Calculations on Al8MgSr3 (No. 160) with r2SCAN meta-GGA yield a bare conduction-electron plasma energy Ep of 5.09 eV, a minimum unscreened plasma energy over polarizations of 4.82 eV, a lowest bulk plasmon energy of 12.77 eV, a LSPR quality factor −ε′/ε″ (λ = 633 nm) of 0.47, an opaque-surface solar absorptance α_sol of 30 % and a visible light transmittance of a 10 nm film of 21 %.
With r2SCAN meta-GGA, we obtain for ZnNi2Se3 (P-3m1) a bare conduction-electron plasma energy Ep of 2.66 eV, a minimum unscreened plasma energy over polarizations of 2.37 eV, a lowest bulk plasmon energy of 19.76 eV, an opaque-surface solar absorptance α_sol of 45 %, a visible light transmittance of a 10 nm film of 23 % and a hyperbolic window width of 0.00 eV.
Calculations on Cu5HfSc4 (No. 123) with r2SCAN meta-GGA yield a bare conduction-electron plasma energy Ep of 4.70 eV, a minimum unscreened plasma energy over polarizations of 4.20 eV, a lowest bulk plasmon energy of 13.32 eV, a LSPR quality factor −ε′/ε″ (λ = 633 nm) of 0.29, an opaque-surface solar absorptance α_sol of 42 % and a visible light transmittance of a 10 nm film of 48 %.
With r2SCAN meta-GGA, we obtain for Zn4Pd5Ca2 (No. 69) a bare conduction-electron plasma energy Ep of 4.50 eV, a minimum unscreened plasma energy over polarizations of 3.44 eV, a lowest bulk plasmon energy of 7.75 eV, a LSPR quality factor −ε′/ε″ (λ = 633 nm) of 0.44, an opaque-surface solar absorptance α_sol of 37 % and a visible light transmittance of a 10 nm film of 31 %.
Calculations on InPt2Sc2 (No. 127) with r2SCAN meta-GGA yield a bare conduction-electron plasma energy Ep of 4.13 eV, a minimum unscreened plasma energy over polarizations of 3.71 eV, a lowest bulk plasmon energy of 12.46 eV, a LSPR quality factor −ε′/ε″ (λ = 633 nm) of 0.52, an opaque-surface solar absorptance α_sol of 37 % and a visible light transmittance of a 10 nm film of 32 %.
Calculations on AlZn3Ag4Ba2 (No. 115) with r2SCAN meta-GGA yield a bare conduction-electron plasma energy Ep of 3.97 eV, a minimum unscreened plasma energy over polarizations of 3.37 eV, a lowest bulk plasmon energy of 8.45 eV, a LSPR quality factor −ε′/ε″ (λ = 633 nm) of 0.77, an opaque-surface solar absorptance α_sol of 28 % and a visible light transmittance of a 10 nm film of 30 %.
Calculations on In (Fm-3m) with r2SCAN meta-GGA yield a bare conduction-electron plasma energy Ep of 10.71 eV, a lowest bulk plasmon energy of 11.11 eV, a LSPR quality factor −ε′/ε″ (λ = 633 nm) of 2.6, an opaque-surface solar absorptance α_sol of 10 %, a visible light transmittance of a 10 nm film of 14 % and an average imaginary part of the interband relative permittivity (800–2500 nm) of 28. Experimentally, In (I4/mmm) has a plasma energy of 10.9 eV (unrestricted Drude plus two-Lorentz fit).
With r2SCAN meta-GGA, we obtain for Pt3NiLa2Ge4 (No. 115) a bare conduction-electron plasma energy Ep of 4.24 eV, a minimum unscreened plasma energy over polarizations of 2.21 eV, a lowest bulk plasmon energy of 13.53 eV, a LSPR quality factor −ε′/ε″ (λ = 633 nm) of 0.20, an opaque-surface solar absorptance α_sol of 43 % and a visible light transmittance of a 10 nm film of 36 %.
With r2SCAN+U, we obtain for V4Cu3O12 (No. 204) a bare conduction-electron plasma energy Ep of 1.96 eV, an opaque-surface solar absorptance α_sol of 67 %, a visible light transmittance of a 10 nm film of 41 % and an average imaginary part of the interband relative permittivity (800–2500 nm) of 7.9.
Calculations on AgNiSr2N (No. 123) with r2SCAN meta-GGA yield a bare conduction-electron plasma energy Ep of 3.63 eV, a minimum unscreened plasma energy over polarizations of 2.75 eV, a lowest bulk plasmon energy of 9.57 eV, an opaque-surface solar absorptance α_sol of 52 %, a visible light transmittance of a 10 nm film of 41 % and a hyperbolic window width of 0.00 eV.
With r2SCAN+rVV10, we obtain for BiY4PSe2 (No. 10) a bare conduction-electron plasma energy Ep of 3.94 eV, a minimum unscreened plasma energy over polarizations of 3.30 eV, a lowest bulk plasmon energy of 1.54 eV, a width of the transparency window above the plasmon of 0.00 eV, an opaque-surface solar absorptance α_sol of 60 % and a visible light transmittance of a 10 nm film of 55 %.
Calculations on Zn3Fe2Hf3 (No. 189) with r2SCAN meta-GGA yield a bare conduction-electron plasma energy Ep of 3.48 eV, a minimum unscreened plasma energy over polarizations of 2.01 eV, a lowest bulk plasmon energy of 16.14 eV, a LSPR quality factor −ε′/ε″ (λ = 633 nm) of 0.21, an opaque-surface solar absorptance α_sol of 39 % and a visible light transmittance of a 10 nm film of 23 %.
Calculations on Fe4MoNb (No. 216) with r2SCAN meta-GGA yield a bare conduction-electron plasma energy Ep of 3.26 eV, a lowest bulk plasmon energy of 9.74 eV, an opaque-surface solar absorptance α_sol of 38 %, a visible light transmittance of a 10 nm film of 13 % and an average imaginary part of the interband relative permittivity (800–2500 nm) of 58.
With r2SCAN meta-GGA, we obtain for Ga2Sc6CO (No. 225) a bare conduction-electron plasma energy Ep of 3.03 eV, a lowest bulk plasmon energy of 0.64 eV, an onset of interband transitions of 0.86 eV, a width of the transparency window above the plasmon of 0.22 eV, an opaque-surface solar absorptance α_sol of 52 % and a visible light transmittance of a 10 nm film of 22 %.
Calculations on Ba2RuAuN (P4/mmm) with r2SCAN+rVV10 yield a bare conduction-electron plasma energy Ep of 4.22 eV, a minimum unscreened plasma energy over polarizations of 2.64 eV, a lowest bulk plasmon energy of 2.66 eV, an onset of interband transitions of 0.68 eV, a width of the transparency window above the plasmon of 0.00 eV and a LSPR quality factor −ε′/ε″ (λ = 633 nm) of 0.29.
Calculations on NaIr2Ga2 (P4/mbm) with r2SCAN meta-GGA yield a bare conduction-electron plasma energy Ep of 4.10 eV, a minimum unscreened plasma energy over polarizations of 4.01 eV, a lowest bulk plasmon energy of 17.73 eV, a LSPR quality factor −ε′/ε″ (λ = 633 nm) of 0.23, an opaque-surface solar absorptance α_sol of 44 % and a visible light transmittance of a 10 nm film of 34 %.
Calculations on AuPd6Mg2 (No. 136) with r2SCAN meta-GGA yield a bare conduction-electron plasma energy Ep of 3.78 eV, a minimum unscreened plasma energy over polarizations of 2.76 eV, a LSPR quality factor −ε′/ε″ (λ = 633 nm) of 0.39, an opaque-surface solar absorptance α_sol of 37 %, a visible light transmittance of a 10 nm film of 26 % and a hyperbolic window width of 0.00 eV.
With r2SCAN meta-GGA, we obtain for Zn4Ag5 (No. 139) a bare conduction-electron plasma energy Ep of 8.37 eV, a minimum unscreened plasma energy over polarizations of 8.08 eV, a LSPR quality factor −ε′/ε″ (λ = 633 nm) of 2.1, an opaque-surface solar absorptance α_sol of 16 %, a visible light transmittance of a 10 nm film of 37 % and a hyperbolic window width of 0.00 eV.
Calculations on Dy5Si3B (P63/mcm) with r2SCAN meta-GGA yield a bare conduction-electron plasma energy Ep of 2.24 eV, a minimum unscreened plasma energy over polarizations of 1.70 eV, a lowest bulk plasmon energy of 14.84 eV, an opaque-surface solar absorptance α_sol of 50 %, a visible light transmittance of a 10 nm film of 31 % and a hyperbolic window width of 0.00 eV.
With r2SCAN meta-GGA, we obtain for MgCa2Ba (No. 139) a bare conduction-electron plasma energy Ep of 2.32 eV, a minimum unscreened plasma energy over polarizations of 2.25 eV, a lowest bulk plasmon energy of 8.42 eV, a LSPR quality factor −ε′/ε″ (λ = 633 nm) of 1.2, an opaque-surface solar absorptance α_sol of 36 % and a visible light transmittance of a 10 nm film of 55 %.
With r2SCAN meta-GGA, we obtain for Y3S4 (No. 139) a bare conduction-electron plasma energy Ep of 3.67 eV, a minimum unscreened plasma energy over polarizations of 3.01 eV, a lowest bulk plasmon energy of 1.62 eV, a width of the transparency window above the plasmon of 1.10 eV, an opaque-surface solar absorptance α_sol of 62 % and a visible light transmittance of a 10 nm film of 85 %.
With r2SCAN meta-GGA, we obtain for PtPd4MgAs (No. 123) a bare conduction-electron plasma energy Ep of 4.34 eV, a minimum unscreened plasma energy over polarizations of 4.00 eV, a LSPR quality factor −ε′/ε″ (λ = 633 nm) of 0.32, an opaque-surface solar absorptance α_sol of 38 %, a visible light transmittance of a 10 nm film of 22 % and a hyperbolic window width of 0.00 eV.
With r2SCAN meta-GGA, we obtain for AlVTa6 (No. 200) a bare conduction-electron plasma energy Ep of 3.26 eV, a lowest bulk plasmon energy of 20.79 eV, a LSPR quality factor −ε′/ε″ (λ = 633 nm) of 0.17, an opaque-surface solar absorptance α_sol of 35 %, a visible light transmittance of a 10 nm film of 17 % and an average imaginary part of the interband relative permittivity (800–2500 nm) of 60.
Calculations on AlCuNiHf (No. 186) with r2SCAN meta-GGA yield a bare conduction-electron plasma energy Ep of 3.34 eV, a minimum unscreened plasma energy over polarizations of 2.47 eV, a lowest bulk plasmon energy of 15.23 eV, an opaque-surface solar absorptance α_sol of 50 %, a visible light transmittance of a 10 nm film of 25 % and a hyperbolic window width of 0.00 eV.
Calculations on Nb4C2AsS (No. 187) with r2SCAN meta-GGA yield a bare conduction-electron plasma energy Ep of 4.64 eV, a minimum unscreened plasma energy over polarizations of 3.49 eV, a lowest bulk plasmon energy of 22.11 eV, a LSPR quality factor −ε′/ε″ (λ = 633 nm) of 0.26, an opaque-surface solar absorptance α_sol of 39 % and a visible light transmittance of a 10 nm film of 29 %.
Calculations on Zn4RhNiLa2 (No. 38) with r2SCAN meta-GGA yield a bare conduction-electron plasma energy Ep of 3.95 eV, a minimum unscreened plasma energy over polarizations of 3.14 eV, a lowest bulk plasmon energy of 12.12 eV, an opaque-surface solar absorptance α_sol of 42 %, a visible light transmittance of a 10 nm film of 22 % and a hyperbolic window width of 0.00 eV.
Calculations on In3Ir2 (No. 164) with r2SCAN meta-GGA yield a bare conduction-electron plasma energy Ep of 5.38 eV, a minimum unscreened plasma energy over polarizations of 4.19 eV, a lowest bulk plasmon energy of 12.59 eV, a LSPR quality factor −ε′/ε″ (λ = 633 nm) of 0.17, an opaque-surface solar absorptance α_sol of 42 % and a visible light transmittance of a 10 nm film of 38 %.
Calculations on Ti4CBi2N (P-3m1) with r2SCAN meta-GGA yield a bare conduction-electron plasma energy Ep of 4.99 eV, a minimum unscreened plasma energy over polarizations of 3.31 eV, a lowest bulk plasmon energy of 15.96 eV, a LSPR quality factor −ε′/ε″ (λ = 633 nm) of 0.16, an opaque-surface solar absorptance α_sol of 40 % and a visible light transmittance of a 10 nm film of 27 %.
Calculations on Ag4RuY5 (No. 123) with r2SCAN meta-GGA yield a bare conduction-electron plasma energy Ep of 4.31 eV, a minimum unscreened plasma energy over polarizations of 4.16 eV, a lowest bulk plasmon energy of 11.47 eV, a LSPR quality factor −ε′/ε″ (λ = 633 nm) of 0.28, an opaque-surface solar absorptance α_sol of 41 % and a visible light transmittance of a 10 nm film of 43 %.
Calculations on Mg2RuAl3 (P63/mmc) with r2SCAN meta-GGA yield a bare conduction-electron plasma energy Ep of 4.55 eV, a minimum unscreened plasma energy over polarizations of 3.57 eV, a lowest bulk plasmon energy of 16.40 eV, an opaque-surface solar absorptance α_sol of 39 %, a visible light transmittance of a 10 nm film of 20 % and a hyperbolic window width of 0.00 eV.
Calculations on BiSnZr (No. 129) with r2SCAN+rVV10 yield a bare conduction-electron plasma energy Ep of 4.30 eV, a minimum unscreened plasma energy over polarizations of 2.42 eV, a lowest bulk plasmon energy of 15.95 eV, an opaque-surface solar absorptance α_sol of 48 %, a visible light transmittance of a 10 nm film of 19 % and a hyperbolic window width of 0.00 eV.
With r2SCAN meta-GGA, we obtain for LaMgAu4In2 (R-3m) a bare conduction-electron plasma energy Ep of 5.33 eV, a minimum unscreened plasma energy over polarizations of 3.86 eV, a lowest bulk plasmon energy of 11.21 eV, a LSPR quality factor −ε′/ε″ (λ = 633 nm) of 0.58, an opaque-surface solar absorptance α_sol of 30 % and a visible light transmittance of a 10 nm film of 26 %.